DFT results

| Compound | Space group | Theory | Remark | Pugh's ratio B/G | Longitudinal wave velocity [km s⁻¹] | Speed of sound (transverse waves) [km s⁻¹] | Mean acoustic wave velocity [km s⁻¹] | Debye temperature (ΘD) [K] | κL,min [W m⁻¹ K⁻¹] | lab value |
|---|---|---|---|---|---|---|---|---|---|---|
| NiPt2Ge4 | #166 | DFT-r2SCAN | metallic, and in good metals electrons carry most of the heat | 3.43 | 4.30 | 1.97 | 2.22 | 259 | 0.70 | - |
| C12H22O4Pb | P-1 | r²SCAN+rVV10 | - | 2.08 | 3.23 | 1.75 | 1.95 | 284 | 0.90 | - |
| Sc5RuIn4 | #123 | DFT-r2SCAN | metallic, and in good metals electrons carry most of the heat | 2.52 | 4.45 | 2.27 | 2.54 | 273 | 0.65 | - |
| Ag2Mg2SeO6 | #12 | DFT-r2SCAN | - | 2.37 | 5.10 | 2.65 | 2.97 | 378 | 1.1 | - |
| ZnS (zinc(II) sulfide) | #156 | DFT-r2SCAN | - | 2.20 | 5.52 | 2.93 | 3.28 | 362 | 0.87 | ZnS (F-43m): transverse speed of sound 2.78 km/s (from the shear modulus and density); ZnS (phase not stated): longitudinal speed of sound 5.51 km/s, Debye temperature 325 K (high-temperature limit) |
| NiAlIrO6 | #163 | r²SCAN+U | metallic, and in good metals electrons carry most of the heat | 1.76 | 6.35 | 3.61 | 4.01 | 557 | 1.6 | - |
| MgGa2SnN4 | #121 | DFT-r2SCAN | - | 1.94 | 7.02 | 3.88 | 4.32 | 553 | 1.5 | - |
| Mg5CrRh6 | #71 | DFT-r2SCAN | metallic, and in good metals electrons carry most of the heat | 1.91 | 5.56 | 3.09 | 3.44 | 420 | 1.1 | - |
| Rb2AuH | #63 | r²SCAN+rVV10 | - | 1.88 | 2.32 | 1.29 | 1.44 | 135 | 0.27 | - |
| TaVW4 | #123 | DFT-r2SCAN | metallic, and in good metals electrons carry most of the heat | 2.34 | 5.07 | 2.65 | 2.96 | 352 | 0.92 | - |
| BaLaMg10 | #47 | DFT-r2SCAN | metallic, and in good metals electrons carry most of the heat | 1.45 | 4.96 | 2.97 | 3.29 | 324 | 0.66 | - |
| Ti3Ni4Ga2 | #164 | DFT-r2SCAN | metallic, and in good metals electrons carry most of the heat | 3.85 | 5.52 | 2.43 | 2.74 | 349 | 1.1 | - |
| ZnMn2CrO6 | P1 | r²SCAN+U | - | 2.71 | 7.39 | 3.67 | 4.12 | 571 | 1.8 | - |
| LaMgAu4Al2 | #166 | DFT-r2SCAN | metallic, and in good metals electrons carry most of the heat | 2.69 | 3.73 | 1.86 | 2.08 | 230 | 0.57 | - |
| NbV2Al | #225 | DFT-r2SCAN | - | 1.71 | 6.57 | 3.77 | 4.19 | 500 | 1.3 | - |
| SrMnO4 (strontium manganate(VI)) | #14 | r²SCAN+U | - | 2.16 | 4.93 | 2.64 | 2.95 | 362 | 0.97 | - |
| CaMg6Ga2 | P4/mmm | DFT-r2SCAN | metallic, and in good metals electrons carry most of the heat | 1.67 | 5.42 | 3.13 | 3.47 | 365 | 0.81 | - |
| La7GdO12 | I212121 | DFT-r2SCAN | - | 2.76 | 5.44 | 2.69 | 3.02 | 342 | 0.87 | - |
| Fe(H2PO4)2·2H2O | #14 | r²SCAN+U+rVV10 | - | 2.00 | 5.74 | 3.14 | 3.51 | 503 | 1.6 | - |
| Nb5CrMn4 | #123 | DFT-r2SCAN | metallic, and in good metals electrons carry most of the heat | 2.23 | 6.40 | 3.39 | 3.79 | 464 | 1.2 | - |
| In2O3 (indium sesquioxide) | #61 | DFT-r2SCAN | - | 2.46 | 6.08 | 3.13 | 3.50 | 449 | 1.3 | - |
| CaCu4Zn | F-43m | DFT-r2SCAN | metallic, and in good metals electrons carry most of the heat | 3.48 | 4.43 | 2.02 | 2.27 | 277 | 0.79 | - |
| Ti6NiGa2 | #189 | DFT-r2SCAN | metallic, and in good metals electrons carry most of the heat | 1.75 | 6.35 | 3.61 | 4.02 | 475 | 1.2 | - |
| melilite-type Ba2MgGe2O7 | - | DFT-r2SCAN | - | 2.20 | 5.25 | 2.79 | 3.12 | 366 | 0.94 | - |